Calculated properties

Compound, Symmetry, Case, Functional, Remark, Result, measured
tetragonal Ba2LaN8SrTi2Zr2, "P4mm, tetragonal", -, r2SCAN+rVV10, -, mean atomic volume 16.0 Å3/atom, -
monoclinic F5W, "C2/c, monoclinic", -, r2SCAN+U+rVV10 shifted to the HSE06 gap, -, theoretical absorption onset energy minus bandgap 0.95 eV; photon energy at which the direct absorption coefficient reaches 10 μm⁻¹ 5.48 eV; coefficient of direct absorption for 589 nm light 0.75 per μm; ideal PCE at 0.5 μm absorber thickness (direct transitions only) 9.7 %, -
rhombohedral HgIn4S8Sn, "R3m, rhombohedral", -, DFT (r2SCAN), -, density of electronic states at εF 0.24 per eV per atom, -
YSnGe2, P4/mmm, -, DFT (r2SCAN), -, Y 4d partial density of states at the Fermi level per eV per Y atom 0.41; Sn 5s partial density of states at the Fermi level per eV per Sn atom 0.087; Sn 5p partial density of states at the Fermi level per eV per Sn atom 0.39; Ge 4s partial density of states at the Fermi level per eV per Ge atom 0.083; Ge 4p partial density of states at the Fermi level per eV per Ge atom 0.39, -
γ′-O5V2, "Pnma, orthorhombic", -, DFT (r2SCAN), without LO-TO splitting, highest Γ-point phonon frequency 1084 cm-1, "O5V2 (layered O5V2 (PDF 41-1426), Pmmn): highest zone-centre phonon 996 cm⁻¹ (powder, operando Raman spectroscopy)"
orthorhombic O5W2, "Cmmm, orthorhombic", -, r2SCAN+U, -, theoretical energy gap including spin-orbit interaction 0.00 eV, -
NaTlUBr6, P-31c, -, r2SCAN+U, -, Na-site Vzz 0.07 ×10²¹ V/m²; η of the EFG at Na 0.00; absolute value of eQV_zz/h at the sodium nucleus 0.176 MHz; highest ν_NQR(Na) 0.088 MHz; Tl-site Vzz -0.34 ×10²¹ V/m²; η of the EFG at Tl 0.00, -
tetragonal K2S11Sn2Y4, "P4/ncc, tetragonal", Mössbauer signal from 119Sn nuclei, r2SCAN+rVV10, -, isomer shift at Sn nuclei (CaSnO3 or SnO2 standard) 1.32 mm/s; tin quadrupole splitting Δ -0.65 mm/s; Sn-site Vzz 7.39 ×10²¹ V/m²; η of the EFG at Sn 0.62, -